Computed values

C [Fd-3m] (+2% biaxial strain in the (001) plane, other dimensions held) was studied in PBE+D3(BJ), where its energy relative to the unstrained cell equals 15.67 meV/atom and its mean in-plane stress, positive in tension equals 21.32 GPa.

Within r²SCAN+rVV10, CoK$_{5}$O$_{2}$S [P4/mmm] is found to have a largest atomic moment of 1.68 μB, a magnetisation of 0.00 T and a lead of parallel spins over the best other order of -6 meV per magnetic atom.

Within r2SCAN, Pa$_{2}$GeAsTe$_{2}$ [P4$_{2}$/mmc] is found to have a largest atomic moment of 0.56 μB, a magnetisation of 0.00 T, a size of the spin polarisation at Fermi level of 0.0 % and a lead of parallel spins over the best other order of -11 meV per magnetic atom.

high tridymite (SiO$_{2}$) was studied in RPBE, where its volume equals 17.8 Å³ per atom. Measurements on SiO2 (P63/mmc) find a volume of 15.23 Å³/atom (diffraction).

AuAgF$_{4}$ [I4/mcm] was studied in HSE06, where its calculated least direct gap equals 2.61 eV.

B1 KCl was studied in PET-OMAD-S (machine-learned potential), where its volume equals 30.4 Å³ per atom. Measurements on it find a volume of 31.15 Å³/atom (diffraction).

the (10$\bar{1}$0) Al$_{2}$CuIr surface [P6$_{3}$mc] (7.2 Å slab) was studied in PET-OMat-S (machine-learned potential), where its surface energy equals 1.81 J/m².

Within r2SCAN, CoFeLiGe [F$\bar{4}$3m] is found to have a largest atomic moment of 2.99 μB, a magnetisation of 1.00 T, a size of the spin polarisation at Fermi level of 100 % and a lead of parallel spins over the best other order of 130 meV per magnetic atom.

Within PET-OMAD-S (machine-learned potential), CdSc [Pm$\bar{3}$m] (at the lattice parameters of AgCd) is found to have a bulk modulus of 131 GPa.

CuLi$_{3}$Cl$_{4}$ [I$\bar{4}$2m] was studied in r2SCAN, where its volume equals 20.0 Å³ per atom.

C-type Sc$_{2}$O$_{3}$ was studied in r2SCAN, where its calculated band gap equals 4.44 eV. In experiments on Sc2O3 (Ia-3), the band gap is 5.7 eV.

Within LDA force theorem, mean field, CrPdKF$_{6}$ [R$\bar{3}$m] (transition: Néel) is found to have a mean-field Néel temperature by the force theorem of 414 K.

Within r²SCAN+rVV10, RbAuSe3 [C2/c] is found to have a volume of 30.8 Å³ per atom.

Within PBEsol+DMFT at 600 K, TcMnO$_{3}$ [R3c] (double counting: following, kelvin: 600) is found to have a magnetic ions' share of the states at the poorer edge of the gap by DMFT, taken as 0 if there is no gap or a wide band sets it of 70 %.

galena (PbS) was studied in PW91, where its calculated band gap equals 0.48 eV. Experiment gives it a band gap of 0.42 eV (300 K).

Within r2SCAN, ZnNiLu$_{2}$ [Fm$\bar{3}$m] is found to have a volume of 19.0 Å³ per atom.

SrHCl [P4/nmm] was studied in PBEsol, where its calculated band gap equals 3.75 eV.

Within PBEsol, SrNi2GeSi [I4mm] is found to have a volume of 16.7 Å³ per atom.

Al$_{2}$CaSi$_{2}$ [P$\bar{3}$m1] was studied in PBEsol, where its calculated band gap equals 0.00 eV. Measurements on it find a band gap of 0 eV (Al2CaSi2 type, a metal, no gap).

RbFe4Nb3O12 [P1] was studied in r²SCAN+U, where its density equals 4.94 g/cm³.

LaI2 [I4/mmm] was studied in r2SCAN, where its plasma energy in r2SCAN equals 2.35 eV, its resistivity at 300 K of a square wire 8 nm wide in r2SCAN equals 59.5 μΩ cm, its phonon-limited resistivity at 77 K by Ziman's formula in r2SCAN equals 13.95 μΩ cm, its rise of the phonon-limited resistivity with temperature at 300 K in r2SCAN equals 0.34 % per K, its Drude lifetime of the electrons at 300 K in r2SCAN equals 13.4 fs and its ratio of the highest to the lowest resistivity by direction in r2SCAN equals 24.33.

Within HSE06, calcite-type InBO$_{3}$ [R$\bar{3}$c] is found to have a calculated least direct gap of 5.21 eV, a density of 5.50 g/cm³ and an energy above competing phases of -86 meV/atom.

Within an independent-particle absorption spectrum (r²SCAN, shifted to HSE06's gap), SnTi$_{2}$BaO$_{6}$ [R3m] is found to have a birefringence at 589 nm of 0.210, a refractive index at 589 nm of 2.51 and a calculated height of the onset of absorption above the band gap of 0.21 eV.

Within r2SCAN, GaCo$_{2}$Y$_{2}$ [Immm] is found to have a net magnetic moment of 0.48 μB per atom.